Experimental results

| compound | cell volume V [Å³], experimental |
|---|---|
| RbScAs2O7 (P21/c, Z = 4, 293 K, diffraction) | 701 |